First-principles data

- Pt2Si (space group I4/mmm): MACE-MPA-0 (machine-learned potential) (remark: doubtful) heat of formation -0.73 eV/atom [measured: formation enthalpy = -190 kJ/mol (298.15 K, calorimetry)]
- Li2CuUO4 (space group I4/mmm): harmonic phonons (r2SCAN+U, with PBE+U's Born charges) lowest ω_opt(Γ) (r2SCAN+U, < 0 if imaginary) 80 cm^-1, highest Γ-point phonon frequency without LO-TO splitting (r2SCAN+U) 557 cm^-1, lowest phonon frequency at cell-doubling wave vectors (r2SCAN+U, negative if imaginary) -123 cm^-1, wavenumber of the largest imaginary mode at the r²SCAN+U level (written as negative, 0 if absent) -123 cm^-1, maximum phonon frequency (r2SCAN+U) 702 cm^-1
- NaSn2Sb2 (space group R-3m): linear response in PBEsol total EPC strength 0.96
- HfCl4 (space group P2/c): r2SCAN+rVV10 static εr 5.5